Simulation summary

| Formula | Space group | System | Functional | Remark | Result | experiment |
|---|---|---|---|---|---|---|
| YFe₃Co₂ | #191 | - | r2SCAN | - | field gradient Vzz (Y) 7.01 ×10²¹ V/m²; field gradient's asymmetry (Y) 0.00; field gradient Vzz (Fe) 6.09 ×10²¹ V/m²; field gradient's asymmetry (Fe) 0.90; field gradient Vzz (Co) -9.26 ×10²¹ V/m²; field gradient's asymmetry (Co) 0.00 | - |
| ordered AgCu₂TaTe₀.₅Se₃.₅ | #8 | - | r2SCAN+rVV10 | - | density 6.38 g/cm³; energy above competing phases 24 meV/atom; cohesive energy 4.31 eV/atom | - |
| (1 0 3) Sr₂Cu₃O₄Cl₂ surface | #139 | half a layer of Cu termination above O₂Cl | r2SCAN | - | moment within spheres of topmost atoms (Cu) 0.05 μB | - |
| Rb₄ScSbCl₁₂ | #123 | - | r2SCAN+rVV10 | - | electron density of states mass 1.4 m_e; effective density of conduction states at 300 K 4.1e+19 per cm³; distance to the next conduction band 3.06 eV; hole mass 1.7 m_e; hole density of states mass 2.9 m_e; effective density of valence states at 300 K 1.2e+20 per cm³ | - |
| ScZrSnC | P63mc | - | r2SCAN | - | field gradient Vzz (Sc) 1.38 ×10²¹ V/m²; field gradient's asymmetry (Sc) 0.00; quadrupole coupling size (Sc) 7.33 MHz; highest NQR line (Sc) 1.57 MHz; field gradient Vzz (Zr) 3.61 ×10²¹ V/m²; field gradient's asymmetry (Zr) 0.00 | - |
| Rb₄NaCe₃O₈ | #166 | - | HSE06 | - | sizes of the largest moments within atomic spheres (Ce) 0.81 μB | - |
| Bi₂O₃ | #227 | - | r2SCAN | - | bulk modulus 31 GPa | Bi2O3 (alpha, monoclinic, P21/c): bulk modulus 85.4 GPa (powder, 300 K, high-pressure synchrotron XRD) |
| Rb2ZnSnTe4 | I-42m | - | PBEsol | - | lowest optical phonon at the zone centre (negative if imaginary) 42.30 cm⁻¹ | - |
| CsLiHgS2 | Cmme | Li vacancy, in the growth that favours it most | r2SCAN+rVV10 with HSE06 band edges | further charges may be stable | formation energy with Fermi level in mid gap 0.62 eV | - |
| Cs2S2 | Immm | electrons | HSE06 + SOC | - | Seebeck coefficient at 900 K (doping 1e+18 per cm³) -642 μV/K; Seebeck coefficient at 900 K (doping 1e+19 per cm³) -444 μV/K; Seebeck coefficient at 900 K (doping 1e+20 per cm³) -251 μV/K; Seebeck coefficient at 900 K (doping 1e+21 per cm³) -92 μV/K | - |
| Ti₅In | #189 | - | PBEsol | - | formation energy -0.08 eV/atom | - |
| AgCdAlTe₃ | #21 | - | r2SCANh | - | static dielectric constant 9.5 | - |
| orthorhombic SrSnO3 | Pnma | Al on Sn's site | HSE06 | - | transition level above valence band (+2/+1) 0.28 eV; transition level below conduction band (+2/+1) 3.25 eV; transition level above valence band (+1/-1) 0.94 eV; transition level below conduction band (+1/-1) 2.59 eV | - |
| Cu₂ZnGeSe₂S₂ | #42 | - | r2SCAN | - | largest shear thickness coupling k2 0.1 %; largest clamped film e31f 0.02 C/m²; largest harvesting figure 0 GPa | - |
| Ni₄Pd | #71 | - | r2SCAN+rVV10 | - | bulk modulus 215 GPa | - |
| Cu4P2O9 | Pnma | - | r2SCAN+rVV10 | - | largest spin moment on one atom 0.725 μB | - |